Simulation summary

r2SCAN run on WRu3 (space group P-6m2) finished: plasma energy = 7.0 eV, root mean square Fermi speed = 0.51 ×10⁶ m/s, states of both spins at Fermi level = 1.01 per eV per atom, electron phonon coupling lambda = 0.82, transport electron phonon coupling = 0.81, phonon energy below which half of the transport coupling lies = 19 meV
HSE06 run on CoCs₃H₆ (space group #225) finished: lattice constant a = 8.948 Å, density = 4.298 g/cm³, mean distance to the nearest neighbour = 2.038 Å, shortest distance between two atoms = 1.573 Å
MS-B86bl run on Al₂CoNbRu₂ (space group #51) finished: energy of formation = -0.57 eV/atom
r2SCAN run on Pd₇Sc (space group #225) finished: elastic constant (C11) = 210 GPa, elastic constant (C12) = 154 GPa, elastic constant (C44) = 85.3 GPa
r²SCAN+rVV10 run on Ca2Ni (space group C2/m) finished: absorption of a small sphere in water (400 to 700 nm) = 30 μm²/μm³, absorption of a small sphere in water (700 to 1350 nm) = 6.9 μm²/μm³
r²SCAN+rVV10 with HSE06 band edges run on SiSe₂(010) [Ibam]/Ba₂CaWO₆(110) [I4/m] heterointerface finished: valence offset (film less substrate) = -0.20 eV, conduction offset (film less substrate) = -1.79 eV
r2SCAN run on YSn2 (space group Cmcm) finished: resistivity times mean free path along worst axis = 21.9 ×10⁻¹⁶ Ω m²
r²SCAN+rVV10 run on C₁₈H₉BO₃ (space group #15) finished: mean Bader charge (C) = 0.04 e, mean Bader charge (H) = 0.06 e, mean Bader charge (B) = 2.11 e, mean Bader charge (O) = -1.16 e
HSE06 with spin–orbit coupling run on PbSe2 (space group I4/mcm), electrons finished: Seebeck coefficient at 600 K (doping 1e+18 per cm³) = -54 μV/K, Seebeck coefficient at 600 K (doping 1e+19 per cm³) = -79 μV/K, Seebeck coefficient at 600 K (doping 1e+20 per cm³) = -84 μV/K
rVV10 run on Ga₃InSe₂Te₂ (space group #160) finished: lowest optical phonon at the zone centre (negative if imaginary) = 19.53 cm⁻¹
r²SCAN+U run on CrMnO₄Si (space group #62) finished: density = 4.15 g/cm³
r2SCAN run on Ba2Pd2Ga (space group Fdd2) finished: interband ε2 (0.5 eV) = 39, interband ε2 (0.75 eV) = 40, interband ε2 (1 eV) = 33, interband ε2 (1.25 eV) = 26, interband ε2 (1.5 eV) = 22, interband ε2 (2 eV) = 11
HSE06 run on BrNZn₂ (space group #62) finished: calculated band gap = 3.45 eV; vs expt.: BrNZn2 (Pna21): band gap 3.28 eV
r2SCAN run on AgCs₃O₈P₂ (space group #12) finished: electrons per atom (filled shells, Cs 5p) = 6.0, band centre from the valence band top (filled shells, Cs 5p) = -6.34 eV, electrons per atom (filled shells, Ag 4d) = 9.1, band centre from the valence band top (filled shells, Ag 4d) = -3.87 eV, electrons per atom (filled shells, P 3p) = 1.1, band centre from the valence band top (filled shells, P 3p) = -4.43 eV
r²SCAN+rVV10 run on amorphous Ge–Si–Te–Se (44 at.% Ge, 23 at.% Si, 20 at.% Te and 13 at.% Se) (remark: a learned potential made the glass; this method failed its lab check; its conductivities tend to be low) finished: Allen-Feldman thermal conductivity at 300 K = 0.212 W/(m K), thermal diffusivity at 300 K = 0.146 mm²/s
r²SCAN+rVV10 run on SiO₂(001) [P4₁2₁2] grown on Mo(100) [Im-3m] (remark: this method missed its lab check) finished: electronic permittivity of the film along the normal = 2.25
r2SCAN run on (11-21) AlNdNi surface (space group #189), non-spin-polarized finished: surface energy = 1.26 J/m2
r2SCAN run on B₂CoW₂ (space group #71) finished: root mean square Fermi speed = 0.39 ×10⁶ m/s, coupling weighted logarithmic mean phonon energy = 29 meV, coupling weighted root mean square phonon energy = 40 meV, lambda times mean square phonon energy = 540 meV², phonon energy below which half of lambda lies = 23 meV, highest phonon energy = 86 meV
r²SCAN+rVV10 with HSE06 band edges run on MgSe₂Zn (space group #8), fluorine at the selenium position, Wyckoff 2a (0.68, 0, 0.55), at the chemical potential limit that most favors the defect finished: formation energy with Fermi level in mid gap = 1.19 eV
PBEsol run on YPd (space group Cmcm) finished: density of states within about 0.2 eV of the Fermi level = 0.675 states/eV per atom, mean Fermi velocity = 4.671 10⁵ m/s, shear modulus (Hill average) = 30.17 GPa, Young's modulus (Hill average) = 81.56 GPa, Poisson's ratio (Hill average) = 0.352, longitudinal speed of sound in a polycrystal = 4.192 km/s
r²SCAN+U run on NiAl2O4 (space group Cm) finished: electron mass (along b) = 6.8 m_e
r²SCAN+D3(BJ) run on Ge₃N₄O₃Y₂ (space group #113) finished: energy of formation = -1.60 eV/atom
r²SCAN+rVV10 run on Ba₂₂BiS₅₆Th₈Tl (space group #8) finished: net moment = 0.00 μB/atom
r²SCAN+rVV10 run on AlBrPo (space group #14), T = 600 K finished: lattice thermal conductivity (b) = 0.76 W/(m K)